First-principles data

1. LaPd3Si2 (space group Imma): r²SCAN enthalpy of formation -0.8 eV/atom
2. SnTlSbO$_6$ (space group No. 102): r²SCAN+rVV10 shear modulus of elasticity 73 GPa, elastic modulus (E) 195 GPa
3. 2H-CoAgO$_2$: r²SCAN+U incompressibility 188 GPa
4. O1-TiLiS$_2$, (11$\bar{2}$0)-plane biaxial strain: +1.6%: PET-MAD-S 1.6 (machine-learned potential) energy relative to the unstrained structure 3.667 meV per atom, mean in-plane stress σ$_∥$ (positive = tensile) 2.283 GPa
5. VNa$_2$KO$_4$ (space group No. 121): r²SCAN mass per unit volume 2.78 g/cc, cohesive energy E$_c$ 4.74 eV/atom
6. OsNiS$_4$ (space group No. 14): a test of r²SCAN's magnetic order (no splitting calculated) mean altermagnetic spin-splitting energy calculated with the HSE06 hybrid functional 0.000 eV
7. YScAl2N4 (space group Pmm2), -1.5% uniaxial strain along [100]: HSE06 calculated energy gap 1.8 eV
8. wurtzite CdSe: r²SCAN lowest Γ-point phonon frequency excluding acoustic modes (imaginary reported as negative) 32.08 1/cm
9. VO$_2$ (space group No. 148): r²SCAN max. atomic moment 1.37 μB, J$_s$ 0.00 T
10. Zr$_3$C (space group No. 194): r²SCAN electrical resistivity at 300 K 38 μΩ-cm
11. In$_2$CaTe$_4$ (space group No. 121): r²SCAN mass per unit volume 4.63 g/cc, E$_{compound}$ − E$_{competing}$ phases 96 meV per atom, cohesive energy E$_c$ 3.06 eV/atom
12. Fe2CoAl (space group P4/mmm): r²SCAN density of states N(E) averaged over approximately E$_F$ ± 0.4 eV 0.598 states/eV per atom, near-E$_F$ spin polarization -48.38 %, largest on-site spin moment 2.716 μB
13. AgPO3 (space group I-4): GGA-PBE atomic volume 26 Å3/atom; vs lab value: AgPO3 (P21/c): volume 13.24 Å³/atom (293 K, diffraction)
14. 3R-ScAgO$_2$: r²SCAN mass per unit volume 5.55 g/cc
15. PdNi$_2$O$_3$ (space group No. 164): r²SCAN+U+rVV10 mass per unit volume 7.67 g/cc, E$_{compound}$ − E$_{competing}$ phases 171 meV per atom
16. SiI$_2$ (space group No. 166): r²SCAN+D4 enthalpy of formation 0.0 eV/atom
17. PdCs$_2$I$_6$ (space group No. 139): HSE06 with spin-orbit coupling E$_g$,dir − E$_g$ (HSE06+SOC) 0.39 eV, HSE06 band gap reduction due to spin-orbit coupling 0.19 eV
18. ZrBaSi$_3$O$_9$ (space group No. 188): r²SCAN+rVV10 enthalpy of formation -3.3 eV/atom
19. post-perovskite IrCaO$_3$: GGA-PBE net magnetization 0.0 μB/atom; vs lab value: saturation moment per atom 0.008 μB (polycrystal, 5 K, SQUID magnetometry)
20. Cr$_5$F$_{13}$ (space group No. 11): r²SCAN+U mass per unit volume 3.77 g/cc, E$_{compound}$ − E$_{competing}$ phases 33 meV per atom
21. MoNb (space group No. 221): r²SCAN (remark: doubtful: it includes the strain energy of another functional's geometry) mixing enthalpy (reference states: Mo and Nb, both in space group Im$\bar{3}$m) -132.9 meV per atom
22. C15 LaRh$_2$: PET-MAD-S 1.6 (machine-learned potential) atomic volume 19 Å3/atom; vs lab value: volume 18.63 Å³/atom (diffraction)
23. AlInP$_2$ (space group No. 156), (0001)-plane biaxial strain: -4.5%: GFN1-xTB (tight binding) atomic volume 22 Å3/atom
24. LiCsF$_2$ (space group No. 122): r²SCAN+rVV10 net magnetization 0.0 μB/atom
25. rock-salt ZrC (space group Fm-3m), at 6 GPa: r²SCAN density of states N(E) averaged over approximately E$_F$ ± 0.2 eV 0.133 states/eV per atom
26. RuReB$_2$ (space group No. 44): r²SCAN mass per unit volume 12.42 g/cc, E$_{compound}$ − E$_{competing}$ phases 65 meV per atom, cohesive energy E$_c$ 6.80 eV/atom, electronic density of states at the Fermi level N(E$_F$) 0.34 per eV per atom
27. MnCuTl$_2$Cl$_6$ (space group No. 65): r²SCAN+U+rVV10 mass per unit volume 5.29 g/cc, E$_{compound}$ − E$_{competing}$ phases 14 meV per atom, electronic density of states at the Fermi level N(E$_F$) 0.16 per eV per atom
28. roquesite (InCuS$_2$), (110) facet, thickness t = 5.8 Å: GGA-PBEsol calculated minimum vertical band gap 0.947 eV; vs lab value: bulk InCuS2 (I-42d): band gap 1.53 eV (bulk)
29. AlZnAsSe (space group No. 25): HSE06 atomic volume 23 Å3/atom
30. Janus SnSSe (space group P3m1), +2% biaxial strain in the (0001) plane: PBE+D3(BJ) C33 28.99 GPa, C44 12.35 GPa, energy relative to the unstrained structure 6.946 meV per atom, mean in-plane stress σ$_∥$ (positive = tensile) 2.349 GPa, Poisson's ratio (Hill) 0.244
31. galena (PbS): PET-OMat-S (machine-learned potential) enthalpy of formation -0.6 eV/atom; vs lab value: formation enthalpy -100.4 kJ/mol (298 K)
32. SiO$_2$ (space group No. 122): GGA-PBE enthalpy of formation -2.7 eV/atom; vs lab value: SiO2 (α-quartz, P3121): formation enthalpy -911 kJ/mol (298 K)